Simulation summary

At the r2SCAN meta-GGA level, rock-salt NaBr (Fm-3m) (at 6 GPa) shows a hole mass (harmonic mean over directions) of 0.841 m_e.
At the the Bethe-Salpeter equation (on r2SCAN's bands) level, BeSO4 (beryllium sulfate) (P3121) (gap: HSE06) shows a binding energy of the lowest singlet exciton by the Bethe-Salpeter equation of 1.717 eV, a height of the first bright exciton above the lowest singlet of 398 meV, a total oscillator strength of the first bright exciton of 0.14 per nm³, a best-polarised oscillator strength of the first bright exciton of 0.2 per nm³ and a height of the lowest singlet exciton above the lowest triplet of 628.3 meV.
According to r2SCAN meta-GGA, La10Dy2Al3Sn (P4/mmm) has a density of 6.49 g/cm³, an energy above competing phases of 49 meV/atom and a states at Fermi level of 1.16 per eV per atom.
According to GGA-PBE, Nb4N3 (Pm-3m) has a net moment of 0.00 μB per atom.
At the r2SCAN meta-GGA level, Pb2AuReO6 (P-1) shows a net moment of 0.00 μB per atom.
As measured, GaAlO3 (alloy, R-3c) has a band gap of 6.45 eV (film, XPS energy-loss onset). According to DFT-LDA, GaAlO3 (10-11) (R-3) (film thickness 8.1 Å) has a theoretical smallest direct gap of 2.532 eV.
According to evGW0, RbCaIrH6 (P63mc) has a theoretical band gap of 6.12 eV.
When Li2O (Fm-3m) at ambient pressure is measured, the volume is 8.22 Å³/atom (diffraction). According to DFT-LDA, antifluorite lithium oxide (at p = 10 GPa) has a volume of 6.9 Å³ per atom.
According to r2SCAN meta-GGA, Sc4Pt3Si2 (P-62m) has a density of 8.71 g/cm³, an energy above competing phases of 80 meV/atom, a cohesive energy of 5.85 eV/atom and a states at Fermi level of 0.53 per eV per atom.
According to PBEsol+DMFT at 600 K, paramagnetic, LaYMn2O6 (Pmc21) (double counting: following, kelvin: 600) has a gap of the paramagnet by DMFT of 1.1 eV, a paramagnet's largest lasting local moment along one axis by DMFT of 3.9 μB and a largest instantaneous local moment along one axis by DMFT of 3.97 μB.
As measured, PbTe (Fm-3m) has a band gap of 0.32 eV (298 K). At the r2SCAN+rVV10 level, rock-salt lead telluride (Fm-3m) shows a theoretical band gap of 1.03 eV.
According to HSE06 hybrid DFT, Hf(SeO3)2 (hafnium selenite) (P21/c) has a theoretical band gap of 5.39 eV.
In the lab, K2NaAlF6 (Fm-3m) shows a volume of 13.36 Å³/atom (diffraction). At the GGA-PBEsol level, K2NaAlF6 (Fm-3m) shows a volume of 13.4 Å³ per atom.
At the PET-MAD-S 1.6 (machine-learned potential) level, vacancy-ordered double perovskite rubidium hexachloroplatinate shows a shear modulus (Hill average) of 7.78 GPa, a Young's modulus (Hill average) of 19.57 GPa, an elastic constant C11 of 20.52 GPa, an elastic constant C12 of 9.89 GPa, an elastic constant C44 of 10.04 GPa and a Poisson's ratio (Hill average) of 0.257.
At the GGA-PBE level, La9Ni (Cmcm) shows an energy of formation of -0.07 eV per atom.
According to r2SCAN meta-GGA, tysonite-type samarium fluoride (remark: 4f moments left out) has a net moment of 0.00 μB per atom.
At the GGA-PBE level, CdMgTe2 (P3m1) shows a theoretical smallest direct gap of 1.243 eV.
According to r2SCAN+rVV10, Ag2Be3Te4 (P-4m2) has a density of 6.07 g/cm³, an energy above competing phases of 97 meV/atom and a cohesive energy of 3.35 eV/atom.
At the r2SCAN+rVV10 level, Th3N4 (thorium(IV) nitride) (R-3m) shows a static permittivity of 47.9.
At the r2SCAN+rVV10 level, Y2C (diyttrium carbide) (Fd-3m) shows a mean absorption of a small sphere in water from 700 to 1350 nm of 7.9 μm² per μm³ and a mean absorption of a small sphere in water from 400 to 700 nm of 19.2 μm² per μm³.
According to GGA-PBE, Pa2O3N (P-4m2) has an energy of formation of -3.16 eV per atom.
Measurements on K (Im-3m) find a plasma energy of 3.9 eV and a plasma energy of 3.94 eV (from optical plasma edge, core polarisation neglected). Measurements on K (bcc, Im-3m) find a plasma energy of 3.72 eV (optical). At the RPBE level, hcp potassium (P63/mmc) shows a density of states within about 0.2 eV of the Fermi level of 0.666 states/eV per atom, a mean Fermi velocity of 8.495 10⁵ m/s, a Drude plasma energy (mean over directions) of 4.618 eV, a Drude plasma energy (in the basal plane) of 4.606 eV, a Drude plasma energy (along c) of 4.643 eV and a resistivity times mean free path, ρλ (mean over directions) of 20.89 10⁻¹⁶ Ω m².
At the r2SCAN meta-GGA level, V3Co2Ru4Be3 (P-3m1) shows a density of 8.45 g/cm³, an energy above competing phases of 14 meV/atom, a cohesive energy of 5.36 eV/atom and a states at Fermi level of 0.45 per eV per atom.
According to r2SCAN meta-GGA, NaLaAsI (P4/mmm) has a shear modulus (Hill average) of 25.75 GPa, a Young's modulus (Hill average) of 64.50 GPa, an elastic constant C11 of 95.86 GPa and an elastic constant C12 of 44.81 GPa.